Simulation summary

compound & space group & theory & cell volume per atom [A^3/atom] & observed \\
\hline
H₄K₂Mg & I4/mmm & r2SCAN & 15.5 & volume 15.82 Å³/atom (diffraction) \\